Within DFT (r2SCAN), CaAlSn [P6<sub>3</sub>/mmc] is found to have a K<sub>0</sub> of 47 GPa. Ge-doped ZrSi(001)/Si(111) interface (Ge on Si site) (at a coverage of 1.95 × 10¹⁴ atoms cm⁻²) was studied in hybrid DFT (HSE06) (remark: the contact is strongly strained; an idealized interface; the same calculation in r2SCAN failed its lab check), where its energy difference ΔE for Si-site substitution in bulk-like Si, measured from the main interface site equals 0.13 eV, its energy difference ΔE (substitutional site in the 3rd Si atomic plane minus main interfacial site) equals 0.13 eV, its E(Si site, 1st atomic layer of Si) − E(main interface site) equals 0.00 eV, its ΔE vs. main interface site (Si site, ZrSi atomic layer 1) equals 0.11 eV and its dopant energy on the Si sublattice deep inside ZrSi, relative to the primary interface site equals 0.37 eV. Within DFT (r2SCAN), Ta<sub>2</sub>V<sub>3</sub>Mo<sub>3</sub> [Immm] is found to have an interband ε<sub>2</sub> at 3 eV of 21 and an interband ε<sub>2</sub> at 5 eV of 16. TaP [Cmcm] (biaxially strained by -1% in the (001) plane) was studied in DFT (PBEsol), where its DOS near E<sub>F</sub> (about ±0.2 eV) equals 0.428 states/eV per atom, its ⟨v<sub>F</sub>⟩ equals 4.603 10⁵ m/s, its total energy per atom referenced to zero strain equals 4.522 meV per atom and its average in-plane normal stress (+ tensile, − compressive) equals -5.095 GPa. Sr<sub>3</sub>LaCr<sub>2</sub>Mo<sub>2</sub>O<sub>12</sub> [Pm] was studied in r2SCAN+U shifted to the HSE06 gap, where its calculated blueshift of the absorption onset from the bandgap equals 0.55 eV, its optical absorption edge at 10 μm⁻¹ (direct transitions only) equals 1.37 eV, its absorption coefficient at 589 nm from direct transitions equals 1.1 per μm and its limiting efficiency of a 0.5-micrometre-thick solar cell based on the direct absorption spectrum equals 11.3 %. VNi [P4/nmm] was studied in PET-OMat-S (machine-learned potential), where its K<sub>0</sub> equals 198 GPa. Within DFT (r2SCAN), the (20-21) surface plane of CoNi<sub>3</sub> [P6<sub>3</sub>/mmc] is found to have a surface formation energy of 2.30 J/m2. Within DFT (r2SCAN), La<sub>2</sub>AgAu<sub>3</sub> [Imm2] is found to have an interband ε<sub>2</sub> at 3 eV of 4.9 and an interband ε<sub>2</sub> at 5 eV of 8.1. As measured, TiBr2 (P-3m1) has a formation enthalpy of -402 kJ/mol (298 K). TiBr<sub>2</sub> [P-3m1] was studied in revPBE+D3, where its formation energy equals -1.03 eV atom⁻¹. When C4HN5 (P21/c) at ambient pressure is measured, the volume is 12.52 Å³/atom (110 K, diffraction). C<sub>4</sub>HN<sub>5</sub> [P2<sub>1</sub>/c] (external pressure of 2 GPa) was studied in r2SCAN+D3(BJ), where its average volume per atom equals 11.1 Å³/atom. Within r2SCAN+rVV10, LiBi<sub>2</sub>Cl<sub>7</sub> [P-1] is found to have a mass density of 4.01 g/cm³, a formation energy ΔE<sub>cp</sub> relative to the most competing phases of 46 meV per atom and a cohesive energy of the solid of 2.95 eV atom⁻¹. Lu<sub>2</sub>TiO<sub>5</sub> [Pnma] was studied in DFT (r2SCAN), where its electron occupation of the 5d subshell per lutetium atom equals 1.2, its occupied Lu 5d band centre relative to the VBM equals -2.74 eV, its electron occupation of the 4f subshell per lutetium atom equals 14, its occupied Lu 4f band centre relative to the VBM equals -1.74 eV, its electron occupation of the 3d subshell per titanium atom equals 2.0 and its occupied Ti 3d band centre relative to the VBM equals -3.30 eV.